Crystal	Space group	Case	expt.	Method	Remark	Result
MnCuAu2	Pmmn	-	-	r²SCAN + spin-orbit coupling	-	Au orbital moment for magnetization along the b axis 0.023 μ_B; Au orbital moment for magnetization along the c axis 0.022 μ_B
Ba4H4At3Cl	I4mm	-	-	r²SCAN	-	formation energy from the elements -1.53 eV atom⁻¹
DyNiSb	F-43m	on the r2SCAN structure	-	an optimally tuned hybrid	4f levels left out	calculated E_g^dir 1.48 eV
ScPt5Zn4 intermetallic	P4/mmm, #123	-	-	r²SCAN	-	bare intraband plasma frequency ħω_p 5.05 eV; lowest principal unscreened plasma frequency 4.82 eV; LSPR quality factor −ε′/ε″ (λ = 633 nm) 0.53; solar-weighted absorptance of an optically thick sample 36 %; daylight transmittance of a 10 nm film 28 %; spectral extent of optical hyperbolicity 0.00 eV
Ca2SnVO6	P21/c	-	-	HSE06	-	calculated E_g^dir 2.83 eV; calculated SOC-corrected band gap 2.76 eV
Ag2Au4Zn5 intermetallic	P2/m, #10	-	-	r²SCAN	-	400–700 nm absorption cross section per volume of a sphere in water in the small-particle limit 17 μm²/μm³; 700–1350 nm absorption cross section per volume of a sphere in water in the small-particle limit 2.5 μm²/μm³
GdPaO4 (gadolinium protactinium oxide)	R-3m, #166	-	-	r²SCAN	-	principal component of the electric field gradient at the gadolinium site 0.41 ×10²¹ V/m²; asymmetry parameter η of the Gd EFG tensor 0.01; Gd quadrupolar coupling constant C_Q (absolute value) 12.6 MHz; frequency of the uppermost Gd NQR line 6.32 MHz
Ag3CuF8 (silver copper fluoride)	R-3m, #166	-	-	r²SCAN	may be too low, without LO-TO splitting	max. phonon frequency 478 cm-1
wurtzite ZnTe	P63mc	+3% biaxial strain in the (11-20) plane	unstrained ZnTe (zincblende, F-43m): hole mass = 0.65 m_e (300 K)	GGA-PBEsol	-	directionally averaged hole effective mass (harmonic mean) 0.197 m0; energy relative to the unstrained structure 13.76 meV/atom; average in-plane stress (σ_xx + σ_yy)/2 (tensile > 0) 2.773 GPa
Cs2 F6 Fr1 I3	C2/m, #12	-	-	r²SCAN	-	ρ 4.917 g/cc; average nearest-neighbor distance 2.333 angstrom; lattice constant a 14.18 angstrom; lattice constant b 6.105 angstrom; c lattice constant 7.838 angstrom; interaxial angle β in the conventional cell 101.7 °
ErPaO4	P4/mmm	-	-	r²SCAN	4f levels left out	calculated E_g 2.85 eV
Ba8 Hf3 O24 Sc1 Ta4	Pm-3m, #221	compare: mixture	-	LDA	-	LDA-calculated energy gap 0.00 eV
Fe2Co3Al intermetallic	P-3m1, #164	double counting: fixed, bands: r2scan, kelvin: 600	-	r²SCAN+DMFT at 600 K with a fixed double counting	-	magnetic-ion share of the DMFT DOS at the gap edge where that share is smaller (0 if gapless or if a wide band sets the gap) 0.00 %; DMFT lasting moment m averaged over the Fe sites 2.49 μ_B
LiCl (lithium chloride)	P63mc, #186	-	-	r²SCAN	-	electron density-of-states effective mass 0.53 m0; effective DOS N_c (T = 300 K) 9.6e+18 cm⁻³; gap to the next-higher conduction band 2.15 eV; effective mass (holes) 2.3 m0; m_dh* 2.8 m0; valence band effective density of states N_v at 300 K 1.2e+20 cm⁻³
LaAu2InO4 (lanthanum gold indium oxide)	P-1, #2	-	-	r²SCAN	-	ρ 8.81 g/cc; decomposition energy (negative if stable) 113 meV/atom; cohesion energy 4.79 eV atom⁻¹
ordered Zr0.2Ti0.8Ru	P4/mmm, #123	-	-	r²SCAN	-	bare intraband plasma frequency ħω_p 4.43 eV; lowest principal unscreened plasma frequency 4.15 eV; lowest plasmon energy 11.01 eV; solar-weighted absorptance of an optically thick sample 43 %; daylight transmittance of a 10 nm film 11 %; spectral extent of optical hyperbolicity 0.00 eV
Y5CuTe4	I4/m	-	-	r²SCAN	-	atomic volume 28.4 Å³/atom
GaTi3VSe8 (gallium titanium vanadium selenide)	R3m, #160	-	-	r²SCAN	-	Ga 4s electron count per atom (filled states) 1.1; normalized first moment of the occupied Ga 4s projected density of states about E_F -7.98 eV; Ga 4p electron count per atom (filled states) 1.7; Ti 3d electron count per atom (filled states) 2.7; normalized first moment of the occupied Ti 3d projected density of states about E_F -2.81 eV; V 3d electron count per atom (filled states) 3.8
spodumene (LiAlSi2O6)	-	at 300 K	-	r²SCAN	-	3rd-order/2nd-order force ratio in percent for thermal displacements with classical statistics 12; off-diagonal contribution to lattice thermal conductivity in percent 19
Ba2CoNbO6 (barium cobalt niobium oxide)	I4/mmm, #139	-	-	r²SCAN+U	without LO-TO splitting	highest Γ-point phonon frequency 768 cm-1
ordered Hf0.5Zr1.5N	Cmmm, #65	-	-	r²SCAN	-	lattice constant a 7.594 angstrom; lattice constant b 7.661 angstrom; c lattice constant 6.578 angstrom
hexagonal Nd(OH)3	-	-	formation enthalpy = -1403 kJ/mol (powder, 298.15 K, solution calorimetry)	r²SCAN	-	formation energy from the elements -2.08 eV atom⁻¹
defect chalcopyrite HgGa2Se4	I-4, #82	-	-	r²SCAN + spin-orbit coupling	-	σ_a/τ (undoped, 900 K) 0.0015 ×10¹⁸ per Ω m s; undoped electrical conductivity over relaxation time along the c axis at 900 K 0.00098 ×10¹⁸ per Ω m s
GaAtBr	P1	-	-	r²SCAN+rVV10 shifted to the HSE06 gap	-	refractive index in the long-wavelength limit 2.20; optical permittivity ε_opt 4.83; index of refraction n for 589 nm light 2.39; long-wavelength refractive-index anisotropy 0.162; Δn at 589 nm 0.210; absorption threshold for vertical transitions at α = 1 μm⁻¹ 2.49 eV